compound	symmetry	case	method	cell volume per atom [Å^3/atom]	measured
Na2TiCl6	P-3m1	-	DFT-LDA	22.0	-
Na2GaMoF8	Cmmm	-	r²SCAN+U	13.2	-
ordered Cd0.25Hg0.75Te	Pmn21	-	DFT (r2SCAN)	35.6	-
wurtzite-stannite Cu2ZnSnS4	-	-1.2% (010) biaxial strain	hybrid DFT (HSE06)	19.9	unstrained Cu2ZnSnS4 (I-4): volume 20.02 Å³/atom (293 K, diffraction)